First-principles data

DFT-LDA predicts that Rb$_2$ZnGeTe$_4$ in I$\bar{4}$2m, #121 has a volume per atom of 31.6 A^3/atom. r2SCAN meta-GGA predicts that La$_2$NiGe$_3$ (lanthanum nickel germanide) in Fmmm, #69 has a volume per atom of 22.3 A^3/atom. SevenNet-l3i5 (machine-learned potential) predicts that Fe3Co4Sn2 in P-3m1 has a volume per atom of 13.2 A^3/atom. r2SCAN meta-GGA predicts that Sm2MgHfO6 in P21/c has a volume per atom of 12.5 A^3/atom. DFT-LDA gives Y$_3$FeGa$_5$ intermetallic in P$\bar{6}$2m, #189 (remark: doubtful) a volume per atom of 18.1 A^3/atom. r²SCAN+U gives Ba$_2$TiTaO$_6$ (barium titanium tantalum oxide) in Immm, #71 a volume per atom of 13.6 A^3/atom. Experimentally, ZrSi2 (Cmcm) has a volume of 16.71 Å³/atom (diffraction). PBE+D3 gives ZrSi2 in Cmcm a volume per atom of 16.2 A^3/atom. optB86b-vdW gives TaPSe in Immm a volume per atom of 17.5 A^3/atom. As measured, unstrained SiO2 (P41212) has a volume of 14.11 Å³/atom (10 K, diffraction). Tersoff (force field) predicts that low cristobalite (silicon dioxide) (biaxial ε$_∥$ = -1%, (110) plane) has a volume per atom of 15.1 A^3/atom. Experiment gives AgC3ON3 (Pbca) a volume of 14.85 Å³/atom (296 K, diffraction). r²SCAN+rVV10 predicts that AgC3ON3 in Pbca has a volume per atom of 14.0 A^3/atom. r2SCAN meta-GGA gives MgZn$_2$Ga$_3$ intermetallic in R$\bar{3}$m, #166 a volume per atom of 17.4 A^3/atom. DFT (PBEsol) predicts that Al$_2$SbAs in Cmmm, #65 (m/n superlattice, m = 3, n = 3) has a volume per atom of 27.1 A^3/atom. HSE06 hybrid DFT predicts that Cu2HgTiSe4 in I-42m has a volume per atom of 23.7 A^3/atom. DFT-LDA predicts that CaZnGeSe$_4$ in I$\bar{4}$, #82 has a volume per atom of 24.9 A^3/atom. r2SCAN meta-GGA gives Sr$_2$CuIn$_8$ intermetallic in P4/mmm, #123 a volume per atom of 26.0 A^3/atom. PET-MAD-S 1.6 (machine-learned potential) predicts that NbVO5 in Pmn21 (+1.6% biaxial strain in the (001) plane) has a volume per atom of 13.4 A^3/atom. r2SCAN meta-GGA gives Ba3In2WO9 in P-3m1 a volume per atom of 14.5 A^3/atom. optB88-vdW predicts that NaInO2 in R-3m has a volume per atom of 12.6 A^3/atom. r²SCAN+D3(BJ) predicts that C$_{12}$H$_{12}$Cl$_4$N$_2$Ni in P$\bar{1}$, #2 has a volume per atom of 11.1 A^3/atom. r2SCAN meta-GGA predicts that W$_5$TcAs$_{12}$ (tungsten technetium arsenide) in P$\bar{1}$, #2 has a volume per atom of 16.9 A^3/atom. MACE-MPA-0 (machine-learned potential) gives BaMgTl$_2$Cl$_6$ (barium magnesium thallium chloride) in R$\bar{3}$, #148 a volume per atom of 32.2 A^3/atom. r2SCAN meta-GGA gives BaPtI$_6$ (barium platinum iodide) in C2/c, #15 a volume per atom of 40.7 A^3/atom. SevenNet-0 (machine-learned potential) gives Si$_5$Ge$_3$Sn$_2$ in Cm, #8 (uniaxially strained by +1.5% along [001]) a volume per atom of 24.1 A^3/atom. PET-OMat-S (machine-learned potential) predicts that HgCd$_3$S$_3$Te in R3m, #160 has a volume per atom of 28.6 A^3/atom.